Calculations on MgAu5Ga [P4/mmm] with DFT (r2SCAN) yield an Au 5d PDOS at E_F (states/eV/Au atom) of 0.083, a Ga 4s PDOS at E_F (states/eV/Ga atom) of 0.12 and a Ga 4p PDOS at E_F (states/eV/Ga atom) of 0.37.

Calculations on Pb4H6Cl10Si4 [P-1] (at 1.5 GPa) with HISS yield a theoretical smallest direct gap of 2.951 eV.

With DFT (r2SCAN), we obtain for the interface between TaGe2 and ZnTe(001) an interface energy E_int of 1.35 J m⁻².

Calculations on Sc2Pt3Si5 [#72] with DFT (r2SCAN) yield a V_zz(Sc) of -3.10 ×10²¹ V/m², an asymmetry parameter η of the Sc EFG tensor of 0.29, an unsigned quadrupole coupling constant (QCC) of Sc of 16.5 MHz and a max. NQR freq. (Sc) of 3.51 MHz.

Calculations on hydrogen at an interstitial site (H_{i}) in In4GeS4 [#205] with the study of a defect in HSE06 (with r²SCAN's lattice and size correction) yield a formation energy of interstitial H⁺ at the valence band maximum (HSE06, relative to H2 gas) of -0.36 eV.

With r²SCAN with HSE06 band edges, we obtain for a zinc antisite on the tin site (Zn_{Sn}) in inverse spinel dizinc stannate [#74] (at the defect's most favorable μ limit) (remark: further charges may be stable) a defect formation energy ΔH_D,q (q = +1, E_F = E_V) of 3.45 eV, a defect formation energy ΔH_D,q (q = 0, E_F = E_V) of 3.61 eV, a defect formation energy ΔH_D,q (q = -1, E_F = E_V) of 3.65 eV and a defect formation energy ΔH_D,q (q = -2, E_F = E_V) of 5.27 eV.

With r²SCAN+rVV10, we obtain for FeCo3Al2 [P4/mmm] an E_form of -0.42 eV per atom.

With DFT (r2SCAN), we obtain for the 119Sn Mössbauer spectrum of LaCu2Sn [#194] a tin isomer shift referenced to SnO2 or CaSnO3 of 1.58 mm/s, a Sn Mössbauer ΔE_Q of 0.48 mm/s, a V_zz(Sn) of -5.77 ×10²¹ V/m² and an asymmetry parameter η of the Sn EFG tensor of 0.00.

Calculations on Lu3ScO6 [R-3] with DFT (r2SCAN) yield an rms vibrational amplitude of lutetium along a single axis at T = 0 K of 0.028 Å, an rms vibrational amplitude of scandium along a single axis at T = 0 K of 0.039 Å and an rms vibrational amplitude of oxygen along a single axis at T = 0 K of 0.053 Å.

Calculations on Y3NbFe8 [R3m] with DFT (r2SCAN) yield a d ln μ/d ln V of the magnetic moment μ of 0.96 and a bulk modulus B of 112 GPa.

With DFT (r2SCAN), we obtain for Sn2P5O15 [#7] an energy above the hull (EAH) of 67 meV per atom, a cohesion energy of 5.10 eV per atom, a mass density of 3.40 g/cc and a SOC-corrected formation energy of -2.099 eV per atom.

With MACE-MPA-0+D3(BJ) (machine-learned potential), we obtain for a neutral sulfur vacancy (V_{S}) (site 1 of 8) in Hf2ZrTiS8 [#156] (supercell size: 36 atoms, reference: pure elements) a formation enthalpy of 2.95 eV.

Calculations on Sc2HfRu2 [#65] with DFT (r2SCAN) yield a (ρλ)_max (worst transport axis) of 25.0 ×10⁻¹⁶ Ω m².

Calculations on CaCrF6 [#148] with MS-B86bl yield an electronic density of states near the Fermi level (within about 0.2 eV) of 0.941 states/eV per atom, a spin polarisation near the Fermi level of 100 % and a maximum atom-resolved spin moment of 1.967 Bohr magnetons.

With DFT (r2SCAN), we obtain for CuS2O7 [#2] an energy separation to the next valence band of the same spin of 0.01 eV.

With r²SCAN+U, we obtain for CoSn(BO3)2 [R-3] a theoretical bandgap energy of 3.62 eV.

Calculations on BaAu2Si [#122] with DFT (r2SCAN) yield a Ba 5d PDOS at E_F (states/eV/Ba atom) of 0.093, an Au 5d PDOS at E_F (states/eV/Au atom) of 0.016 and a Si 3p PDOS at E_F (states/eV/Si atom) of 0.11.

Calculations on Fe3Ni4Rh [#51] with r²SCAN+SOC yield a spin-only magnetisation of 1.58 T.

With WC, we obtain for HfAuZn2 [#216] an electronic density of states near the Fermi level (within about 0.2 eV) of 0.339 states/eV per atom and a ⟨v_F⟩ of 6.950 10⁵ m/s.

With DFT (PBEsol), we obtain for Co2NiSn4 [#166] a lowest zone-center optical phonon frequency (negative if imaginary) of 96.55 cm-1.

Calculations on NaCl(100)/AcOBr(001) with r²SCAN+rVV10 with HSE06 band edges yield an E_v(film) - E_v(substrate) of -0.369 eV and an E_c(film) - E_c(substrate) of 1.13 eV.

With r²SCAN with HSE06 band edges, we obtain for nitrogen incorporated on the sulfur sublattice (N_{S}) in La3CuGeS7 [#173] (Wyckoff position 6c at (0.11, 0.59, 0.73)) (remark: further charges may be stable) a no-phonon line energy for electron trapping by the defect in charge state 0 of 2.09 eV, a lattice relaxation energy for electron capture by the 0 charge state of 0.36 eV, an average phonon energy ⟨ħω⟩ for electron trapping at a defect of charge 0 of 23 meV, a lower-bound estimate of the Huang–Rhys parameter S for electron trapping in charge state 0 of 15.6, a classical electron capture barrier for charge state 0 of 2.06 eV and an E_em (radiative e⁻ capture, initial charge 0) of 1.73 eV.

Calculations on ZnAlON [#26] (temperature: 300, grain: 20) with Boltzmann equation in PET-MAD, on a structure that the potential relaxed and DFT didn't yield a mean LTC at 300 K (phonon Boltzmann equation, machine-learned force field) of 29.03 W/m-K, a phonon thermal conductivity in the direction of highest conductivity at 300 K from Boltzmann transport calculations with an ML potential of 33.22 W/m-K, a phonon thermal conductivity κ_ph in the direction where it is lowest, from the Boltzmann equation with an ML potential at 300 K of 26.38 W/m-K, an anisotropy factor κ_lat(max)/κ_lat(min) at T = 300 K from the BTE with MLIP force constants of 1.26, a directionally averaged lattice thermal conductivity κ_L of the isotopically pure crystal at 300 K from the phonon BTE with an ML potential of 30.27 W/m-K and a mean relative phonon linewidth at 300 K (BTE, machine-learning potential) of 0.98 %.

With vdW-DF-cx, we obtain for neodymium ditelluride (NdTe2) [#129] a V/N of 29.9 Å3/atom. When it is measured, the volume is 29.30 Å³/atom (diffraction).

Calculations on orthorhombic chromium monoboride with DFT (r2SCAN) (remark: The state that began with all its spins parallel has lost its moments, and lies 7.7 meV per spin above this order in r2SCAN, which is far less than parallel spins do in the model. So its spins don't follow the model, and none of these values can be relied on) yield a site-averaged Cr spin moment (incl. induced contributions) of 0.57 Bohr magnetons.

With DFT (r2SCAN), we obtain for CaCu2Ga2 [#129] a reflectance at a wavelength of 450 nm of 68 %, a reflectance at a wavelength of 550 nm of 76 %, a reflectance at a wavelength of 633 nm of 75 % and a reflectance at a wavelength of 650 nm of 74 %.

With DFT (r2SCAN), we obtain for NbNi2Ir [#123] a color coordinate L* of 85, a redness (a*) of -1, a yellowness (b*) of 4 and a C* value in CIELAB color space of 4.

With DFT (r2SCAN), we obtain for Fe5Co6In [#71] ((001) biaxial strain, ε = +0.8%) a total magnetic moment per atom of 2.08 μB/atom.

With GAM, we obtain for chromium disilicide (CrSi2) [#70] (ε_biax = +3% in the (001) plane, all other strains zero) a lowest zone-center optical phonon frequency (negative if imaginary) of 195.4 cm-1.

Calculations on P2O2Se [#139] with PBEsol+D3(BJ) yield a theoretical bandgap energy of 0.00 eV.

Calculations on Mn2ZnN [#12] with DFT (r2SCAN) yield a V_zz(Mn) of 1.42 ×10²¹ V/m², an asymmetry parameter η of the Mn EFG tensor of 0.76, an unsigned quadrupole coupling constant (QCC) of Mn of 11.3 MHz, a max. NQR freq. (Mn) of 3.12 MHz, a V_zz(Zn) of -4.70 ×10²¹ V/m² and an asymmetry parameter η of the Zn EFG tensor of 0.36.

Calculations on the (10-11) surface of BaZnMnF6 [P312] (ending in F over F and Zn, from the bulk band edges) with r²SCAN+U yield an E_vac − E_VBM of 6.01 eV.